Computed values

| Compound | Symmetry | Case | Method | Remark | Result | experimental value |
|---|---|---|---|---|---|---|
| HgWO$_3$F$_2$ | P2$_1$/m | - | r2SCAN shifted to the HSE06 gap | - | energy at which direct absorption first reaches 1 per micrometre 5.23 eV; theoretical absorption onset energy minus bandgap 0.40 eV; energy at which direct absorption first reaches 10 per micrometre 5.48 eV; linear absorption coefficient (direct transitions, 589 nm) 0.00 per μm; theoretical maximum power conversion efficiency of a 0.5 μm thick solar cell from direct absorption 0.0 % | - |
| BaPb2F6 | Immm | at 10 GPa | r2SCAN | - | theoretical band gap 4.77 eV | - |
| Li(O$_2$)$_4$ | R-3m | - | r2SCAN | - | stiffness matrix element C$_{11}$ 31.6 GPa; stiffness matrix element C$_{12}$ 11.8 GPa; stiffness matrix element C$_{13}$ 9.5 GPa; stiffness matrix element C$_{33}$ 52.4 GPa; stiffness matrix element C$_{44}$ 9.8 GPa; stiffness matrix element C$_{14}$ -0.3 GPa | - |
| Ca$_2$MgRh$_4$Sb$_3$ | P-4m2 | 121Sb Mössbauer spectrum | r2SCAN | - | mean IS (vs. InSb) 2.12 mm/s | - |
| YTeBr | Pmmn | - | PET-MAD-S 1.6+D3(BJ) (machine-learned potential) | - | minimum optical phonon frequency ω$_{min}$ at the Γ point (imaginary modes negative) 44.61 1/cm | - |
| Ag2HgNpO6 | P-1 | - | r2SCAN | - | (V$_{xx}$ − V$_{yy}$)/V$_{zz}$ at the Ag site 0.29 | - |
| bixbyite yttrium sesquioxide | Ia-3 | interstitial tantalum (Ta$_{i}$) diffusion, charge state +5 | HSE06 | r2SCAN's barrier changed by -0.42 eV from the smaller supercell to the larger, so it may not be converged in the cell's size; In r2SCAN a form with the displaced host atom further from the guest, or the host further rearranged, lies up to 0.8 eV below the lowest compact form | E$_m$ (3D) 1.71 eV | - |
| ZrWMo14 | Cmmm | - | r2SCAN | - | bare conduction-electron plasma energy E$_p$ 7.38 eV; smallest principal value of unscreened ħω_p 7.11 eV; lowest-energy plasmon 11.12 eV; −ε′/ε″ (633 nm) 0.02; solar absorptivity of the opaque material 33 %; visible light transmittance of a 10 nm film 14 % | - |
| Pb$_{12}$Ta$_9$O$_{20}$F$_{29}$ | I4/m | - | r2SCAN | - | per-atom electron population of the occupied Pb(6s) states 1.9; occupied Pb 6s band center relative to the valence band maximum -4.95 eV; per-atom electron population of the occupied Pb(6p) states 0.7; occupied Pb 6p band center relative to the valence band maximum -3.69 eV; per-atom electron population of the occupied Ta(5d) states 2.3; occupied Ta 5d band center relative to the valence band maximum -3.96 eV | - |
| IrY$_{0.767}$Al$_{0.233}$ | Pm-3m | randomly mixed alloy | r2SCAN | - | ΔH$_{mix}$ 119.9 meV atom⁻¹; alloy interaction parameter 1.340 eV per shared site; net spin magnetic moment per atom 0.00 Bohr magnetons per atom; mass per unit volume 12.02 g cm⁻³; relative volume of mixing ΔV$_{mix}$/V$_{Vegard}$ 1.1 % | - |
| PtS (platinous sulfide) | P4$_2$/m | chlorine-for-sulfur substitution, under the most favorable growth conditions for the defect | r2SCAN with HSE06 band edges | - | E$_f$(q = +1, E$_F$ = E$_{VBM}$) 0.66 eV; E$_f$(q = 0, E$_F$ = E$_{VBM}$) 1.87 eV | - |
| interface of InP with Cd$_{0.5}$Zn$_{0.5}$Se grown on InP(110) | - | - | HSE06 with spin–orbit coupling | - | valence-band edge of InP above that of Cd0.5Zn0.5Se 0.431 eV; theoretical band gap E$_g$ of InP 1.38 eV; theoretical band gap E$_g$ of Cd0.5Zn0.5Se 1.75 eV | - |
| AgZnMn$_4$Se$_8$ | F-43m | - | r2SCAN | - | mean atomic volume 21.9 Å3/atom | - |
| Ruddlesden-Popper Ba$_2$ZrO$_4$ | I4/mmm | +1% uniaxial deformation along [001] | PBEsol | - | median energy of optical transitions 8.036 eV; strain energy 0.756 meV atom⁻¹; longitudinal stress in uniaxial tension (+) or compression (−) 1.621 GPa | - |
| antarcticite (CaCl$_2$·6H$_2$O) | - | (10-11)-oriented surface, outermost layer H, subsurface O (out of HO$_2$), H and Cl, from the bulk band edges | r2SCAN+rVV10 | - | VBM depth below vacuum 7.38 eV | - |
| CoPd$_6$Cu | Fm-3m | - | r2SCAN | - | mean atomic volume 14.2 Å3/atom | - |
| Fr2TaBr6 | Fm-3m | - | r2SCAN+rVV10 | - | net magnetization 0.11 Bohr magnetons per atom | - |
| haydeeite (Cu$_3$Mg(OH)$_6$Cl$_2$) | - | - | LAK | - | cell length a 6.296 Å; c 5.824 Å | a = 6.273, c = 5.747 Å (293 K, diffraction) |
| ordered Mg$_{0.25}$Zn$_{0.75}$Se | P-43m | Vac$_{Mg}$ migration, ion charge: 2, path: the easiest | HSE06 on a learned potential's paths | - | migration barrier via the ion's own sites only 1.65 eV | - |
| SrAg(SO$_4$)$_2$ | P-1 | at T = 300 K | r2SCAN | - | median mean free path Λ of thermal energy carriers 5.7 nm; median speed of heat-carrying phonons 2.4 km/s; median lifetime of the phonons responsible for heat conduction 2.4 ps | - |
| Cu9ZnAl2 | P4/mmm | - | r2SCAN | - | ε$_2$ at 3 eV excluding the intraband (Drude) term 11; ε$_2$ at 5 eV excluding the intraband (Drude) term 6.4 | - |
| I41/amd ZrSiO4(100) on P-6c2 BaTiSi3O9(0001) | - | - | r2SCAN+rVV10 | - | shortest interatomic distance across the interface 1.63 Å; interface dipole Δ -0.19 eV | - |
| βII-trilithium vanadate | - | - | r2SCAN | - | self-trapping energy E$_{ST}$ for electrons 0.94 eV; energy of the self-trapped electron level below the conduction band edge 1.98 eV; V-site electron polaron level below the conduction band edge 1.98 eV | - |
| Li3BN2 | P42/mnm | - | r2SCAN | - | mean Bader atomic volume of lithium 3.2 Å³; mean Bader atomic volume of boron 3.1 Å³; mean Bader atomic volume of nitrogen 21.4 Å³ | - |
| Rb2CdSiTe4 | I-42m | - | r2SCAN+rVV10 shifted to the HSE06 gap | - | theoretical absorption onset energy minus bandgap 0.66 eV; energy at which direct absorption first reaches 10 per micrometre 2.96 eV; linear absorption coefficient (direct transitions, 589 nm) 0.0070 per μm; theoretical maximum power conversion efficiency of a 0.5 μm thick solar cell from direct absorption 10.7 % | - |
| FrK2TaPo4 | I-42m | - | r2SCAN+rVV10 | One compound that might be among its lowest competing phases, Ta21Po13 (structure by analogy, space group P6mm, with 136 atoms in its primitive cell), went uncalculated, so the energy above the hull may be too low | ΔE$_{hull}$ 27 meV atom⁻¹ | - |
| Cu$_5$Mn$_2$(PO$_4$)$_4$(OH)$_2$ | P-1 | - | r2SCAN+U | - | electric field gradient V$_{zz}$ at Mn -1.49 ×10²¹ V/m²; (V$_{xx}$ − V$_{yy}$)/V$_{zz}$ at the Mn site 0.52; modulus of the manganese nuclear quadrupole coupling e²Qq/h 11.9 MHz; highest NQR transition frequency for Mn 3.41 MHz; electric field gradient V$_{zz}$ at H 3.81 ×10²¹ V/m²; (V$_{xx}$ − V$_{yy}$)/V$_{zz}$ at the H site 0.03 | - |
| interface of Cd$_{0.5}$Hg$_{0.5}$Te with Zn$_{0.5}$Hg$_{0.5}$Te grown on CdTe(001) | - | - | HSE06 with spin–orbit coupling | - | conduction-band edge of Zn0.5Hg0.5Te above that of Cd0.5Hg0.5Te 0.164 eV; valence-band edge of Cd0.5Hg0.5Te above that of Zn0.5Hg0.5Te -0.0861 eV; theoretical band gap E$_g$ of Cd0.5Hg0.5Te 0.425 eV; theoretical band gap E$_g$ of Zn0.5Hg0.5Te 0.503 eV | - |
| CaLa2SnO6 | R-3 | - | HSE06 | - | theoretical band gap 5.78 eV | - |
| BiGa$_2$SbO$_8$ | Cmmm | - | r2SCAN | - | enthalpy of formation -1.57 eV/atom | - |
| AgAlCl$_4$ (silver tetrachloroaluminate) | I-4 | - | PBEsol | - | minimum optical phonon frequency ω$_{min}$ at the Γ point (imaginary modes negative) 33.45 1/cm; orientationally averaged electronic relative permittivity ε$_r$,∞ 2.850; directionally averaged long-wavelength refractive index 1.688; birefringence (n$_e$ − n$_o$) 0.025 | - |
| Bi$_2$WO$_4$(TeO$_3$)$_2$ | C2/c | fluorine-for-oxygen substitution, Wyckoff site 8f, x = 0.22, y = -0.0, z = 0.45, optimal growth conditions for forming this defect | r2SCAN+rVV10 with HSE06 band edges | - | defect formation enthalpy with the Fermi energy at midgap 0.21 eV | - |